| Compound | Symmetry | measured | Method | Result |
|---|---|---|---|---|
| tetragonal MgSeO4 | I-4, No. 82 | - | r2SCAN shifted to the HSE06 gap | no(589 nm) 1.51; refractive index nc at 589 nm 1.49 |
| monoclinic CsAgTc2O8 | C2/m, No. 12 | - | r2SCAN shifted to the HSE06 gap | RI at 589 nm (close to the ab-plane normal) 2.01; refractive index at 589 nm in a direction 9° from the a axis 2.12; refractive index at 589 nm for light polarized along b 2.17 |
| CsLuTe2 | P63/mmc | - | r2SCAN shifted to the HSE06 gap + SOC | no(589 nm) 2.84; refractive index nc at 589 nm 2.66 |
| KHgCoCl6 | C2 | - | r2SCAN+U+rVV10 shifted to the HSE06 gap | principal refractive index at 589 nm (axis inclined 27° to c) 1.76; refractive index at 589 nm for light polarized along b 1.92; refractive index at 589 nm in a direction 44° from the a axis 2.03 |
| orthorhombic Cs2KNaTe2 | Ibam, No. 72 | - | r2SCAN+rVV10 shifted to the HSE06 gap | RI at 589 nm (along a) 2.14; refractive index at 589 nm for light polarized along b 2.17; refractive index nc at 589 nm 2.14 |
| Mg3Al2Se6 | R3 | - | r2SCAN+rVV10 shifted to the HSE06 gap | no(589 nm) 2.28; refractive index nc at 589 nm 2.29 |
| triclinic Pr4V5Si4O22 | P-1, No. 2 | - | r2SCAN+U shifted to the HSE06 gap | index of refraction at 589 nm along a principal axis tilted 34° from b 1.66; refractive index at 589 nm in a direction 12° from the a axis 1.98; RI at 589 nm (close to the ab-plane normal) 2.02 |
| orthorhombic PtSiS | Pbca, No. 61 | - | r2SCAN shifted to the HSE06 gap | RI at 589 nm (along a) 4.42; refractive index at 589 nm for light polarized along b 4.41; refractive index nc at 589 nm 4.41 |
| rhombohedral Li2CdZnP2 | R3m, No. 160 | - | r2SCAN shifted to the HSE06 gap | no(589 nm) 3.33; refractive index nc at 589 nm 3.40 |
| tetragonal CuCmOTe | P4/nmm, No. 129 | - | r2SCAN shifted to the HSE06 gap | no(589 nm) 3.16; refractive index nc at 589 nm 3.08 |
| tetragonal Li4RaN2 | I4_1/amd, No. 141 | - | r2SCAN shifted to the HSE06 gap | no(589 nm) 2.69; refractive index nc at 589 nm 3.01 |
| monoclinic CaCuF5 | P2_1/c, No. 14 | - | r2SCAN shifted to the HSE06 gap | refractive index n at 589 nm for polarisation normal to (100) 1.61; refractive index at 589 nm for light polarized along b 1.62; refractive index nc at 589 nm 1.74 |
| monoclinic Na3CeU2Se6 | C2/m, No. 12 | - | r2SCAN+rVV10 shifted to the HSE06 gap | index of refraction at 589 nm along a principal axis tilted 32° from b 1.94; refractive index at 589 nm in a direction 32° from the a axis 1.96; refractive index n for 589 nm light polarised normal to (001) 2.39 |
| Cs2RbTiCl6 | C2/m | - | r2SCAN+U+rVV10 shifted to the HSE06 gap | refractive index at 589 nm for light polarized along b 1.70; principal refractive index at 589 nm (axis inclined 67° to c) 1.71; refractive index at 589 nm in a direction 22° from the a axis 1.71 |
| BaPdS2 | Cmcm | - | r2SCAN+rVV10 shifted to the HSE06 gap | RI at 589 nm (along a) 3.19; refractive index at 589 nm for light polarized along b 2.36; refractive index nc at 589 nm 3.35 |
| monoclinic Fr2K3H5 | C2/m, No. 12 | - | r2SCAN+rVV10 shifted to the HSE06 gap | principal refractive index at 589 nm (axis inclined 11° to c) 1.75; refractive index at 589 nm in a direction 25° from the a axis 1.75; refractive index at 589 nm for light polarized along b 1.76 |
| trigonal GdDyCu2O4 | P-3m1, No. 164 | - | r2SCAN shifted to the HSE06 gap | no(589 nm) 2.23; refractive index nc at 589 nm 2.05 |
| orthorhombic K4TlBr5 | Immm, No. 71 | - | r2SCAN+rVV10 shifted to the HSE06 gap | RI at 589 nm (along a) 1.77; refractive index at 589 nm for light polarized along b 1.81; refractive index nc at 589 nm 1.77 |
| orthorhombic SrCaCdAsP | Cmc2_1, No. 36 | - | r2SCAN+rVV10 shifted to the HSE06 gap | RI at 589 nm (along a) 3.50; refractive index at 589 nm for light polarized along b 3.60; refractive index nc at 589 nm 3.33 |
| tetragonal MnIn3Br5 | I4/mcm, No. 140 | - | r2SCAN+U+rVV10 shifted to the HSE06 gap | no(589 nm) 2.68; refractive index nc at 589 nm 2.42 |
| WS2 | P-6m2 | WS2 (P63/mmc): refractive index 3.75 (at 1550 nm, in the basal plane, spectroscopic ellipsometry); WS2 (layered, uniaxial, P63/mmc): refractive index 2.44 (at 1550 nm, along c, spectroscopic ellipsometry) | r2SCAN+rVV10 shifted to the HSE06 gap | no(589 nm) 4.15; refractive index nc at 589 nm 2.90 |
| NaDySiO4 | Pnma | - | r2SCAN shifted to the HSE06 gap | RI at 589 nm (along a) 1.70; refractive index at 589 nm for light polarized along b 1.68; refractive index nc at 589 nm 1.67 |
| tetragonal Na2UTaO6 | P4mm, No. 99 | - | r2SCAN+U shifted to the HSE06 gap | no(589 nm) 2.00; refractive index nc at 589 nm 2.01 |
| rhombohedral LaSc(BO3)2 | R-3, No. 148 | - | r2SCAN shifted to the HSE06 gap | no(589 nm) 1.84; refractive index nc at 589 nm 1.78 |